DFT results

With DFT-r2SCAN, we obtain for Sr6TiO8 [Fm-3m] a low-frequency dielectric constant of 20.7. Calculations on WC-type tungsten mononitride with DFT-PBEsol yield an average volume per atom of 10.1 A^3/atom. In experiments on it, the volume is 10.23 Å³/atom (diffraction). With HSE06 with spin–orbit coupling, we obtain for negative charge carriers (e⁻) in PbVO3Cl [Pnma] a thermopower S with 1e+18 carriers/cm³ at 900 K of -753 μV/K, a thermopower S with 1e+19 carriers/cm³ at 900 K of -554 μV/K, a thermopower S with 1e+20 carriers/cm³ at 900 K of -356 μV/K and a thermopower S with 1e+21 carriers/cm³ at 900 K of -155 μV/K. With r²SCAN+U, we obtain for orthorhombic dysprosium manganite an effective hole mass parallel to b of 1.9 m_0, an a-axis hole effective mass of 2.6 m_0 and an effective mass of holes in the c direction of 4.5 m_0. With MS2, we obtain for YPt2Cu [P4/mmm] an enthalpy of formation of -0.76 eV per atom. Calculations on hole carriers in ordered In0.5Ga0.5Sb [I-42d] with HSE06 with spin–orbit coupling yield a thermopower S with 1e+18 carriers/cm³ at 300 K of 391 μV/K, a thermopower S with 1e+19 carriers/cm³ at 300 K of 202 μV/K and a thermopower S with 1e+20 carriers/cm³ at 300 K of 67 μV/K. Calculations on α-gold monoselenide with HSE06 with spin–orbit coupling yield a thermopower S (undoped, T = 300 K) of -17 μV/K, a thermopower S (undoped, T = 600 K) of -23 μV/K and a thermopower S (undoped, T = 900 K) of -25 μV/K. Calculations on Al2Se2S [I41md] with DFT-HSE06 yield a theoretical E_gap of 3.50 eV. Calculations on KNaO [P4/nmm] with DFT-r2SCAN yield a mh (∥ ab) of 3.6 m_0 and an effective mass of holes in the c direction of 8.1 m_0. Calculations on La3(BO3)S3 [P-1] with DFT-r2SCAN yield a Fröhlich polaron constant α of conduction electrons of 2.33, a stabilisation energy of the electron polaron of 102 meV, a hole Fröhlich parameter αh of 2.52, a hole polaron stabilization energy of 110 meV and an averaged LO-phonon energy ELO of 42 meV. Calculations on LiMnAlH6 [P21/c] with r²SCAN shifted to the HSE06 gap yield a theoretical excess of the optical onset over the energy gap of 0.03 eV, an energy at which direct absorption first reaches 10 per micrometre of 2.76 eV, a direct-transition absorption coefficient α(589 nm) of 0.00 per μm and an ideal solar conversion efficiency of a 0.5 micron thick PV cell without phonon-assisted absorption of 8.3 %. With a hydrogen-like model (on r²SCAN's band mass), we obtain for P vacancy in AgGeSiP3 [Cm] (remark: a hydrogen-like estimate) a HSE06 acceptor ionisation energy of the defect, measured from the top of the valence band of 0.04 eV and a HSE06-calculated depth of the deepest anion vacancy defect level, measured from the nearer of the VBM and CBM of 0.04 eV. Calculations on ordered Hg0.5Zn0.5Te [Pmn21] with r²SCAN+rVV10 and r²SCAN (remark: signs depend on the cell's orientation) yield a piezoelectric strain constant d15 of -0.6 pC/N, a piezoelectric strain constant d24 of 3.5 pC/N, a piezoelectric strain constant d31 of -2.3 pC/N, a piezoelectric strain constant d32 of -0.3 pC/N and a piezoelectric strain constant d33 of 2.5 pC/N. With DFT-r2SCAN, we obtain for DyCuOSe [P4/nmm] a Fröhlich polaron constant α of conduction electrons of 0.943, a stabilisation energy of the electron polaron of 32 meV, a conduction-band polaron mass of 0.30 m_0, a hole Fröhlich parameter αh of 1.85, a hole polaron stabilization energy of 64 meV and a hole polaron effective mass of 1.2 m_0. With DFT-r2SCAN, we obtain for cuspidine-type Sr4Si2O7F2 a convex hull distance ΔE_hull of 0.0 meV/atom, a cohesive energy Ec of 6.02 eV per atom and a ρ_calc of 3.95 g cm⁻³. With GW (G0W0 from HSE06), we obtain for CoMnSe2 [P-4m2] a theoretical Eg (direct) of 2.35 eV, a theoretical energy gap including spin-orbit interaction of 1.45 eV, an abs(E_VBM↑ − E_VBM↓) of 0.89 eV, an absolute energy difference between the majority- and minority-spin CBMs of 0.96 eV, a Z_VBM of 0.76 and a quasiparticle weight at the conduction band minimum of 0.71.